Calculated properties

| crystal | space group | system | expt. | theory | calculated VBM–CBM gap [eV] |
|---|---|---|---|---|---|
| ottemannite (tin sesquisulfide) | - | +0.5% [010] uniaxial strain | unstrained Sn2S3 (Pnma): band gap 1.14 eV (powder, optical measurement) | r2SCAN+rVV10 | 1.08 |
| ordered KPbAs0.5Sb0.5(11-20) slab | P3m1 | film thickness 4.4 Å | - | HISS | 1.15 |
| Be9BO9N | Pmm2 | - | - | HSE06 | 7.30 |
| Y3PSe2 | Immm | - | - | HSE06 | 0.00 |
| Hf3NiN (hafnium nickel nitride) | Cmcm | - | - | r²SCAN | 0.00 |
| CaB2C2 | I4/mcm | - | - | HLE17 | 0.77 |
| PtGe3P2 | P1 | - | - | HSE06 | 0.43 |
| intermetallic WRh2Al | P4/mmm | +1% (100) biaxial strain | - | HSE06 | 0.00 |
| BaMnGe (barium manganese germanide) | P4/nmm | -2% (100) biaxial strain | - | LDA | 0.00 |
| LiThAlSi2 | I-4m2 | - | - | HSE06 | 0.00 |
| antifluorite lithium oxide | - | geometry optimized with r2SCAN | band gap 8.0 eV | DD-r2SCANH | 8.83 |
| Fe2CoGaC (iron cobalt gallium carbide) | C2/m | - | - | HSE06 | 0.00 |
| TiPt2S3Se3 | R3 | using the TiSn2S3Se3 cell parameters | - | PBEsol+DMFT | 0.96 |
| AgCu(SeO4)2 | P-1 | - | - | HSE06 | 1.91 |
| RhSn4 | P3121 | -1% biaxial strain in the (11-20) plane | - | r²SCAN | 0.00 |
| Na3La2AcSe6 | C2/m | - | - | HSE06 | 2.89 |
| Cs2PdI2Br4 | I4/mmm | - | - | HSE06 | 1.22 |
| ordered SrTe0.25Se0.75 | Imma | - | - | DD-r2SCANH | 3.40 |
| Pd2AgCuIn | R3m | (11-20) surface, 8.7 Å film | - | N12 | 0.00 |
| MgTiSn(PO4)3 | R3c | - | - | HSE06 | 2.48 |
| germanium tetrafluoride | Cmce | - | - | HSE06 | 7.06 |
| ordered Ta1.5Nb2.5Pt | Amm2 | +3.6% shear deformation between [010] and [100] | - | HISS | 0.00 |
| Rb2Re3Se6 (rubidium rhenium selenide) | C2/c | - | - | HSE06 | 1.84 |
| intermetallic CuInSn | F-43m | under uniaxial strain of +2% in the [100] direction, other dimensions fixed | - | r²SCAN | 0.00 |